Task: estimate the DFT-PBE result for MoO5V in P4/n.
Answer: average volume per atom 15 A^3/atom
In the lab, it shows a volume of 13.30 Å³/atom (diffraction).

Task: estimate the DFT-r2SCAN result for Sc2Rh3Zn in P-3m1.
Answer: average volume per atom 15 A^3/atom

Q: What does DFT-PBEsol give for GeNa4Si3 in Pmm2?
A: The average volume per atom is 24 A^3/atom.

Task: estimate the PET-OMat-S (machine-learned potential) result for Ba4ISbTe2 in Fmmm.
Answer: average volume per atom 45 A^3/atom

Q: What does PET-OMAD-S (machine-learned potential) give for GaIn6LuN8 in P3m1?
A: The average volume per atom is 15 A^3/atom.

Q: What does r2SCAN+D3(BJ) give for BiGeSeTe2 in C2 ((001) plane strained biaxially by +1%)?
A: The average volume per atom is 33 A^3/atom.

Q: What does r2SCAN+rVV10 give for BiRhTe in Pca2_1?
A: The average volume per atom is 23 A^3/atom.

Q: What does DFT-r2SCAN give for Hf3Rh4 in R-3?
A: The average volume per atom is 17 A^3/atom.